First-principles data

compound; symmetry; case; method; remark; result; experiment
K2SnS2; #14; -; r²SCAN+rVV10; -; "calculated direct band gap 1.52 eV; calculated SOC-corrected band gap 1.52 eV"; -
amorphous Ta2O5; -; interstitial Au, mean over sites; r2SCAN; "the same calculation in HSE06 failed its lab check; a learned potential made the glass"; "(+3/+2) level relative to the valence band maximum 1.15 eV; (+2/+1) level relative to the valence band maximum 0.72 eV; (+1/0) level relative to the valence band maximum 3.27 eV; (0/-1) level relative to the valence band maximum 2.23 eV; (+3/+1) level relative to the valence band maximum 0.94 eV; (+1/-1) level relative to the valence band maximum 2.75 eV"; -
Fe4AlGe; #12; -; r2SCAN; -; ΔHf -0.11 eV atom⁻¹; -
NbW4Mo2; Cm; -1.5% biaxial strain in the (001) plane; PBEsol; -; "near-Fermi-level density of states (DOS, window half-width ≈ 0.2 eV) 0.433 states/eV per atom; strain energy per atom 11.70 meV atom⁻¹; average in-plane normal stress (+ tensile, − compressive) -7.510 GPa"; -
Co8Ir; #139; -; r2SCAN; -; reflectance R(λ_dip) 57 %; -
Sr3ScTa2O9; P-3m1; -; r2SCAN; metallic, and in good metals electrons carry most of the heat; "ratio of bulk to shear moduli (K/G) 1.86; compressional wave velocity 6.68 km s⁻¹; shear sound velocity 3.74 km s⁻¹; average sound speed v_avg 4.16 km s⁻¹; T_Debye 524 K; κL,min 1.4 W/(m·K)"; -
AlB2-type yttrium diboride; -; -; Meep, on r²SCAN; -; "polarization extinction ratio (PER) of the wire grid at 365 nm 23.2 dB; TM transmittance of the wire-grid polarizer at 365 nm 67 %"; -
zirconium trisulfide; #63; electron transport; HSE06 with spin–orbit coupling; -; "Seebeck coefficient S at T = 900 K and doping concentration 1e+18 cm⁻³ -636 uV/K; Seebeck coefficient S at T = 900 K and doping concentration 1e+19 cm⁻³ -438 uV/K; Seebeck coefficient S at T = 900 K and doping concentration 1e+20 cm⁻³ -243 uV/K; Seebeck coefficient S at T = 900 K and doping concentration 1e+21 cm⁻³ -90 uV/K"; -
NiPdUO6; #102; -; r²SCAN+U shifted to the HSE06 gap; -; "refractive index n (λ → ∞) 2.66; ion-clamped dielectric constant 7.09; refractive index at 589 nm 2.97; long-wavelength birefringence 0.086; 589 nm birefringence 0.018; direct-transition absorption onset at α = 1 × 10⁴ cm⁻¹ 2.46 eV"; -
C13H11N3O3; #7; -; HSE06; -; "calculated direct band gap 2.13 eV; calculated SOC-corrected band gap 2.08 eV"; -
CsSb2S4; #2; hole transport; HSE06 with spin–orbit coupling; -; "Seebeck coefficient S at T = 600 K and doping concentration 1e+18 cm⁻³ 646 uV/K; Seebeck coefficient S at T = 600 K and doping concentration 1e+19 cm⁻³ 449 uV/K; Seebeck coefficient S at T = 600 K and doping concentration 1e+20 cm⁻³ 257 uV/K; Seebeck coefficient S at T = 600 K and doping concentration 1e+21 cm⁻³ 87 uV/K"; -
Ti2V3Fe; #166; -; MS1; -; near-Fermi-level density of states (DOS, window half-width ≈ 0.4 eV) 1.021 states/eV per atom; -
titanium orthosilicate; #216; point defect Ti_Si; r²SCAN with HSE06 band edges; -; "(0/-1) level relative to the valence band maximum 5.40 eV; (0/-1) level's depth below the conduction band minimum 0.46 eV"; -
ScFe4Al; #216; -; r2SCAN; -; "unscreened plasma frequency 3.94 eV; Fermi-surface rms average of vF 2.67 ×10⁵ m/s; bulk resistivity × electron mean free path 10.5 ×10⁻¹⁶ Ω m²; transport spin polarization 34 %"; -
V3CrGa2N2; P3m1; double counting: following, bands: r2scan, kelvin: 600; r²SCAN+DMFT at 600 K; -; magnetic-ion character at the poorer band edge in DMFT, set to 0 if gapless or if a wide band determines the gap 0.00 %; -
Na3Sr2CaAsSb2; #38; -; PBEsol; -; "longitudinal sound speed in the polycrystalline material 4.148 km s⁻¹; transverse elastic wave velocity in the polycrystal 2.521 km s⁻¹; θD from the mean sound velocity 271.1 K"; -
TiNb7; #139; -; LDA; -; bulk modulus B0 181 GPa; -
12R-Cs2NaAlF6; -; -; r2SCAN; -; calculated bandgap 7.97 eV; -
Mg5ZnGa6; #71; -; N12; doubtful: it includes the strain energy of another functional's geometry; ΔHf -0.13 eV atom⁻¹; -
indium vanadate; #141; -; r2SCAN; -; "effective mass of electrons in the (001) plane 4.7 m_0; electron effective mass along c 2.2 m_0"; -
Ba2Ag2SbP; P-6m2; -; r²SCAN+rVV10; -; "absolute value of the nuclear quadrupole coupling constant of antimony 125 MHz; highest-frequency Sb NQR line 37.5 MHz; phosphorus electric field gradient (Vzz) -6.02 ×10²¹ V/m²; electric field gradient asymmetry η at the phosphorus nucleus 0.00"; -
CeMn3Cr4O12; Im-3; -; r²SCAN+U; -; "electric field gradient asymmetry η at the chromium nucleus 0.00; absolute value of the nuclear quadrupole coupling constant of chromium 2.77 MHz; highest-frequency Cr NQR line 1.38 MHz; oxygen electric field gradient (Vzz) -5.88 ×10²¹ V/m²; electric field gradient asymmetry η at the oxygen nucleus 0.03; absolute value of the nuclear quadrupole coupling constant of oxygen 3.64 MHz"; -
Mg2Zn7; #166; -; r2SCAN; -; "Bader partial charge averaged over Mg sites 1.57 e; Bader partial charge averaged over Zn sites -0.45 e"; -
Ni3IrPt4; #139; -; r2SCAN; -; bulk modulus B0 250 GPa; -
SnTiF6; #225; -; r2SCAN; -; "lattice parameter a 8.525 angstrom; crystallographic density Dx 3.008 g/cm^3; average nearest-neighbour interatomic distance 1.943 angstrom"; -
SrCaFeO4; #107; -; r²SCAN+U; -; cell volume per atom 12.5 Å^3/atom; -
ScTa3Mn8; #8; -; r2SCAN; metallic, and in good metals electrons carry most of the heat; "ratio of bulk to shear moduli (K/G) 1.00; compressional wave velocity 4.77 km s⁻¹; shear sound velocity 3.13 km s⁻¹; average sound speed v_avg 3.42 km s⁻¹; T_Debye 416 K; κL,min 1.0 W/(m·K)"; -
HfTiCu2Sn4; #99; -; r2SCAN; -; "imaginary part of the interband dielectric function at 0.5 eV 50; imaginary part of the interband dielectric function at 0.75 eV 35; imaginary part of the interband dielectric function at 1 eV 24; imaginary part of the interband dielectric function at 1.25 eV 30; imaginary part of the interband dielectric function at 1.5 eV 31; imaginary part of the interband dielectric function at 2 eV 26"; -
monoclinic Rb2KYF6; -; point defect K_i^{0}, 40-site supercell; PBEsol; doubtful; "total spin moment ms of the cell 0.444 μB; highest spin magnetic moment among all atomic sites 0.017 μB"; -
CoNiSi4; I41/amd; -; r2SCAN; -; cell volume per atom 12.6 Å^3/atom; -
distrontium germanide; #225; -; PBEsol; -; cell volume per atom 36.2 Å^3/atom; Sr2Ge (Pnma): volume 33.67 Å³/atom (diffraction)
Ca3Ag2Sn3; #63; -; r2SCAN; -; cell volume per atom 26.2 Å^3/atom; -